Calculated properties

At the r²SCAN level, monoclinic Cu2La3Si4 (C2/m) shows an absorptive part of the interband relative permittivity at 0.5 eV of 56, an absorptive part of the interband relative permittivity at 0.75 eV of 35, an absorptive part of the interband relative permittivity at 1 eV of 28, an absorptive part of the interband relative permittivity at 1.25 eV of 22, an absorptive part of the interband relative permittivity at 1.5 eV of 22 and an absorptive part of the interband relative permittivity at 2 eV of 18.
According to r2SCAN+D4, rhombohedral Nb2Ta2C3S2 (R3m) has a G of 67 GPa and an E-modulus of 166 GPa.
At the Boltzmann equation in r2SCAN+rVV10 level, monoclinic CdAg2SiTe4 (Pc) shows an off-diagonal fraction κOD/κL at 300 K (BTE, r2SCAN) of 17.38 %, a κL anisotropy (max/min) at 300 K from the r²SCAN phonon BTE of 1.17, a r2SCAN BTE phonon thermal conductivity κph in the direction of poorest heat conduction at 300 K of 0.59 W/m-K, a mean relative phonon linewidth at 300 K (BTE, r2SCAN) of 5.40 % and a mean phonon thermal conductivity κph at 300 K calculated using r2SCAN with van der Waals corrections of 0.65 W/m-K.
At the r²SCAN level, orthorhombic NiNdSi2 (Cmcm) shows a plasma energy ħω_p along a of 4.9 eV, a ħω_p,b of 3.6 eV and a plasma frequency ωp along c of 5.3 eV.
At the r²SCAN level, monoclinic Sc6Se5S (C2/m) shows a −ε1/ε2 at 633 nm of 0.65, a solar absorptance αs (opaque) of 48 %, a T_lum (film thickness 10 nm) of 61 %, a width of the hyperbolic frequency range of 0.00 eV and a ⟨ε2^inter⟩ (800–2500 nm) of 40.
Measurements on unstrained Cu2CdGeSe4 (Pmn21) find a highest zone-centre phonon of 277 cm⁻¹ (powder, 295 K, micro-Raman). According to PET-OMat-S+D3(BJ) (machine-learned potential), stannite Cu2CdGeSe4 (I-42m) (+1.6% uniaxial strain along [100], other dimensions held) (remark: without LO-TO splitting) has a maximum zone-center phonon frequency (no LO-TO splitting) of 260 1/cm.
According to r²SCAN, Ca4Mg4Fe3H22 (P-43m) has a vibrational free energy at 50 K of 151 meV atom⁻¹, a vibrational free energy at 100 K of 150 meV atom⁻¹, a vibrational free energy at 200 K of 145 meV atom⁻¹, a vibrational free energy at 298 K of 135 meV atom⁻¹, a vibrational free energy at 600 K of 83 meV atom⁻¹ and a vibrational free energy at 1000 K of -29 meV atom⁻¹.
At the r²SCAN level, AuAl (P21/m) shows a wavelength of the reflectance dip of 520 nm and a reflectivity at the dip wavelength of 58 %.
According to r²SCAN, orthorhombic Al10Si2O19 (Cmc2_1) has a 11 component of the elastic stiffness tensor in Voigt notation of 352 GPa, a 12 component of the elastic stiffness tensor in Voigt notation of 116 GPa, a 13 component of the elastic stiffness tensor in Voigt notation of 145 GPa, a 22 component of the elastic stiffness tensor in Voigt notation of 251 GPa, a 23 component of the elastic stiffness tensor in Voigt notation of 84.9 GPa and a 33 component of the elastic stiffness tensor in Voigt notation of 249 GPa.
At the G0W0 with spin-orbit coupling level, orthorhombic Be2MgTe3 (Cmc2_1) shows a calculated VBM–CBM gap of 3.51 eV.
At the r2SCAN+U level, orthorhombic CoGd2BaO5 (Immm) shows a 11 component of the elastic stiffness tensor in Voigt notation of 268 GPa, a 12 component of the elastic stiffness tensor in Voigt notation of 58.8 GPa, a 13 component of the elastic stiffness tensor in Voigt notation of 108 GPa, a 22 component of the elastic stiffness tensor in Voigt notation of 262 GPa, a 23 component of the elastic stiffness tensor in Voigt notation of 70.1 GPa and a 33 component of the elastic stiffness tensor in Voigt notation of 235 GPa.
At the r²SCAN level, the (001) surface of La2NdGa3Al2O12 (I41/acd) shows a surface energy per unit area of 1.42 J/m^2.
According to PET-OMat-S (machine-learned potential), monoclinic VBi2CuO6 (C2/m) (remark: without LO-TO splitting) has a maximum zone-center phonon frequency (no LO-TO splitting) of 655 1/cm.
According to r²SCAN, rhombohedral Pd12SrB6 (R-3m) has a real dielectric function ε1(633 nm) of -3.0 and an imaginary part of the dielectric function at 633 nm of 16.
At the GFN1-xTB (tight binding) level, tetragonal HgW8 (I4/mmm) shows a lowest optical phonon frequency at Γ (imaginary shown as negative) of 52.94 1/cm.
According to HSE06, rhombohedral SnGe4Te4Se (R3m) has a calculated VBM–CBM gap of 0.75 eV.
At the B1WC level, Cd2Zn2Se3Te (C2) (-1% biaxial strain in the (001) plane) shows a calculated direct gap Eg,dir of 1.616 eV.
At the MGGAC level, monoclinic Bi3In3S2Se2Te5 (Cm) shows a directionally averaged hole effective mass (harmonic mean) of 0.547 m_e.
According to HSE06+SOC, Si0.4375Ge0.5625/Si0.25Ge0.75 on Si0.25Ge0.75(001) has a barrier height for electrons going from the first layer to the second layer of 0.194 eV, a barrier height for holes going from the first layer to the second layer of -0.124 eV, a calculated bandgap of the first layer of 0.855 eV and a calculated bandgap of the second layer of 0.925 eV.
At the r²SCAN level, tetragonal W5Sb4 (I4/m) shows a plasma energy of 3.09 eV, a root mean square (RMS) electron velocity on the Fermi surface of 3.75 ×10⁵ m/s, a λ × ρ0 of 20.3 ×10⁻¹⁶ Ω m², a lowest plasma frequency ωp of 2.69 eV, a highest plasma frequency ωp in any direction of 3.77 eV and a ρλ product along the best axis of 13.5 ×10⁻¹⁶ Ω m².
At the r2SCAN+U level, monoclinic Fe5K17O16 (Cm) shows a 46 component of the elastic stiffness tensor in Voigt notation of -2.3 GPa.
Measurements on GdKS2 (R-3m) find a band gap of 3.76 eV (doped, band edge in photoluminescence excitation). At the HSE06 level, a (11-20)-oriented rhombohedral GdKS2 surface (R-3m) (6.1 Å thick layer) shows a calculated VBM–CBM gap of 2.50 eV.
According to PBEsol, the (100) surface of BaNi2Ga2 (I4/mmm) (8.3 Å film) has a D(E) averaged from about 0.2 eV below to about 0.2 eV above EF of 0.605 states/eV per atom.
According to PET-OMat-S (machine-learned potential), tetragonal In5CoLa (P4/mmm) has an atomic volume of 24.0 Å3/atom.